Calculated properties

formula & symmetry & functional & result & measured \\
\hline
FeOF & Pmmn & DFT-HSE06 & calculated least direct gap 3.51 eV & - \\
CuInSeS & I212121 & DFT-HSE06 & calculated least direct gap 1.06 eV; calculated band gap with spin-orbit coupling 1.03 eV; density 5.19 g/cm³; energy above competing phases 6 meV/atom & CuInSeS (I-42d): band gap = 1.25 eV (powder, diffuse reflectance); CuInSeS (alloy, I-42d): band gap = 1.2 eV \\